Task: estimate the PBEsol result for NaInSe2 in #166 (+3.6% biaxial strain in the (0001) plane).
Answer: polycrystalline shear wave velocity 2.049 km s⁻¹ and Debye temperature ΘD from the average sound velocity 232.2 K

Q: What does r²SCAN give for the He interstitial (He_i) in Ti8C5 in #166?
A: The binding energy Eb of one inserted He atom is -2.54 eV, the volume occupied by a single inserted He atom is 4.1 Å3 and the M_tot(host cell + one He atom) − M_tot(host cell) is 0.00 Bohr magnetons.

Q: What does HSEsol give for a sheet of GaTe?
A: The electron affinity (EA) is 3.63 eV.

Task: estimate the PBEsol result for MoRuRhAl in #99.
Answer: Debye temperature ΘD from the average sound velocity 497.6 K

Q: What does rev-vdW-DF2 give for BN in #42?
A: The first-shell B bond distance (max.) is 1.450 Å.

Task: estimate the PBE result for wurtzite BeSe.
Answer: mh* (harmonic average over directions) 0.429 m_e

Q: What does r²SCAN give for Ag2ZnBr4 in #82?
A: The D_calc is 4.84 g/cm3 and the E_coh is 2.48 eV per atom.

Q: What does r2SCAN+rVV10 give for SiPCl in #160?
A: The volume per atom is 22.6 A^3/atom.

Task: estimate the r²SCAN result for orthorhombic PdS2.
Answer: D_calc 4.71 g/cm3, energy relative to competing phases -33 meV/atom and E_coh 3.68 eV per atom
As measured, it has a density of 4.71 g/cm³ (orthorhombic).

Task: estimate the r2SCAN+U result for MnF3 in #15.
Answer: D_calc 3.67 g/cm3 and energy relative to competing phases -83 meV/atom
Experimentally, MnF3 (C2/c) has a density of 3.701 g/cm³ (monoclinic, VF3 type, powder, 291 K, X-ray diffraction).

Task: estimate the PBEsol result for half-Heusler HfNiSn in #216.
Answer: VRH shear modulus G 84.59 GPa, Hill-averaged Young's modulus 211.5 GPa, second-order elastic constant C11 265.9 GPa, second-order elastic constant C12 78.45 GPa, second-order elastic constant C44 79.01 GPa and Voigt-Reuss-Hill Poisson ratio ν_VRH 0.250
Experiment gives it a shear modulus of 65.9 GPa (half-Heusler, isotropic polycrystal, printed as c44, RUS), a Young's modulus of 161.1 GPa (half-Heusler, polycrystal, RUS) and a Poisson's ratio of 0.223 (half-Heusler, polycrystal, RUS).

Task: estimate the MACE-MPA-0 (machine-learned potential) result for Na2Ag8Te3Se3 in #25.
Answer: volume per atom 25.0 A^3/atom

Q: What does r²SCAN give for Cs3Bi in #221?
A: The D_calc is 2.18 g/cm3, the E_coh is 1.37 eV per atom and the Fermi-level density of states is 0.37 per eV per atom.
In experiments on Cs3Bi (phase not stated), the density is 5 g/cm³ (X-ray density).

Task: estimate the PBE result for USeS in #62.
Answer: net magnetic moment μ 0.67 Bohr magnetons per atom
When USeS (Pnma) is measured, the saturation moment per atom is 0.5 μB (magnetisation).

Task: estimate the r²SCAN result for Ta3Co2Si in Fd-3m.
Answer: D_calc 13.39 g/cm3, energy relative to competing phases 71 meV/atom, E_coh 6.70 eV per atom and Fermi-level density of states 0.74 per eV per atom

Task: estimate the r2SCAN, at 300 K with vibrations result for ErMgGa in P-62m.
Answer: r2SCAN volume at 300 K including vibrational effects 22.07 A^3/atom

Task: estimate the a symmetry test for piezoelectricity result for Ba2H3I in #164.
Answer: largest shear component of the piezoelectric tensor dij 0.0 pC/N

Task: estimate the self-consistent phonons (a learned potential corrected by r2SCAN, on DFT's structure as the potential relaxed it when warm) result for Mg3BiSb in #156 (temperature: 600).
Answer: minimum static SCPH frequency in the supercell at 600 K with a machine-learned potential corrected to r2SCAN 15 cm-1, lowest cell-doubling ω_static (SCPH, 600 K, r2SCAN-corrected MLP) 19 cm-1, static SCPH frequency of the lowest zone-center optical mode at 600 K using an r2SCAN-corrected MLIP 59 cm-1, static frequency of the lowest zone-center optical phonon, if polar, at 600 K (SCPH, r2SCAN-corrected potential) 59 cm-1, σ^A (600 K, SCPH, r²SCAN-corrected ML potential) 0.42 and volume at 600 K from SCPH with an r2SCAN-corrected machine-learned potential 28.01 A^3/atom

Task: estimate the PBEsol result for Nb6GaTe in Pm-3.
Answer: net magnetic moment μ 0.00 Bohr magnetons per atom

Q: What does r2SCAN+rVV10 give for CoTeCl in #194?
A: The D_calc is 5.42 g/cm3, the energy relative to competing phases is 162 meV/atom and the E_coh is 3.41 eV per atom.

Q: What does r2SCANh give for LiBi2O2Br3 in #139?
A: The theoretical bandgap energy is 2.32 eV.

Q: What does r2SCAN+rVV10 give for brucite MgH2O2 in P-3m1 (+1% biaxial strain in the (0001) plane)?
A: The E_strain is 0.819 meV/atom and the mean in-plane stress (negative in compression) is 2.201 GPa.

Q: What does r²SCAN give for SrAlGe in #187?
A: The flat-surface absorptance averaged over the solar spectrum is 57 %, the LSPR quality factor −ε′/ε″ (λ = 532 nm) is 0.00, the optical reflectance for 532 nm light is 41 %, the daylight transmittance at a film thickness of 10 nm is 36 % and the reflectance difference between polarizations at 532 nm is 10 points.

Task: estimate the r2SCAN+rVV10 result for BaOs2B2 in #139.
Answer: net magnetic moment μ 0.00 Bohr magnetons per atom

Q: What does PET-MAD-S 1.6 (machine-learned potential) give for TiMoN2 in #44?
A: The frequency of the lowest Γ-point optical mode (negative values denote imaginary frequencies) is 238.8 cm-1.

Q: What does r²SCAN give for Fe36B11 in #6?
A: The D_calc is 7.45 g/cm3, the energy relative to competing phases is 43 meV/atom, the E_coh is 5.15 eV per atom and the Fermi-level density of states is 0.46 per eV per atom.

Q: What does r²SCAN give for rock-salt ScS in #225 (+3% biaxial strain in the (111) plane)?
A: The frequency of the lowest Γ-point optical mode (negative values denote imaginary frequencies) is 293.6 cm-1.

Q: What does r²SCAN give for HoBiTe3 in #161?
A: The enthalpy of formation is -0.90 eV per atom.

Q: What does PBEsol, quasi-harmonic to first order give for BaAg2GeS4 in I-42m?
A: The PBEsol coefficient of linear thermal expansion (CLTE) at 300 K, averaged over the three axes is 11.4 ×10⁻⁶ K⁻¹, the average αL (PBEsol, 300–1000 K) is 12.0 ×10⁻⁶ K⁻¹ and the average Grüneisen parameter at 300 K (PBEsol) is 0.98.

Task: estimate the r2SCAN+D3 result for Ar3Hg in P63/mmc (remark: or more).
Answer: electron effective mass in the heaviest direction 50 m_e and largest principal effective mass of holes 50 m_e

Q: What does r²SCAN give for KAuBr2 in #205?
A: The shear modulus μ is 4 GPa and the Young's modulus is 11 GPa.

Q: What does r²SCAN give for BaMg4Ge3 in #123?
A: The volume per atom is 23.4 A^3/atom.